Q: What does HSE06 give for FeNaPO₅ in P1?
A: The computed band gap is 3.13 eV.

Task: estimate the PBEsol, at 300 K with vibrations result for Ru₂Mg₃ in P4₁32.
Answer: finite-temperature volume V at 300 K (DFT-PBEsol, vibrations included) 16.50 A^3/atom
In the lab, it shows a volume of 16.68 Å³/atom (293 K, diffraction).

Task: estimate the r2SCAN+U result for MnCoBa₂O₆ in P2/c.
Answer: largest atom-resolved magnetic moment 2.53 μ_B, magnetization 0.00 T and E(lowest non-FM order) − E(FM) -59 meV per magnetic atom

Q: What does r2SCAN+rVV10 give for CsAcGeTe4 in P21?
A: The atomic volume is 40.1 A^3/atom.

Q: What does r2SCAN+rVV10 give for WVNF₅ in P4cc?
A: The calculated density is 4.86 g cm⁻³, the formation energy with respect to competing phases is 179 meV/atom, the crystal binding energy relative to isolated atoms is 5.27 eV/atom and the density of states at the Fermi level is 0.79 per eV per atom.

Q: What does PBE give for Ti₂MnO₅ in Cmcm?
A: The atomic volume is 11.9 A^3/atom.

Q: What does r2SCAN give for Ba2H3Cl in P-3m1?
A: The calculated density is 4.20 g cm⁻³, the formation energy with respect to competing phases is 3 meV/atom and the crystal binding energy relative to isolated atoms is 3.31 eV/atom.

Task: estimate the r2SCAN result for barium thiocyanate in C2/m.
Answer: ε(0) 6.8

Q: What does GW (G0W0 from PBE) give for B1 lithium chloride (at a pressure of 7.5 GPa)?
A: The computed band gap is 9.39 eV.
Experimentally, LiCl (NaCl structure, Fm-3m) at ambient pressure has a band gap of 9.4 eV.

Q: What does r2SCAN, by a search for non-collinear orders give for ScMnTlSe₃ in R3m?
A: The net magnetic moment (non-collinear calculation) is 0.00 μB per formula unit.

Q: What does r2SCAN+rVV10 give for CsPd2As2 in C2/m?
A: The calculated density is 6.35 g cm⁻³, the formation energy with respect to competing phases is -34 meV/atom, the crystal binding energy relative to isolated atoms is 3.71 eV/atom and the density of states at the Fermi level is 0.28 per eV per atom.

Task: estimate the PBE+D3 result for SrGaSnH in P3m1 (+1.5% uniaxial strain along [0001]).
Answer: atomic volume 22.4 A^3/atom
In the lab, unstrained SrGaSnH (P3m1) shows a volume of 22.59 Å³/atom (diffraction).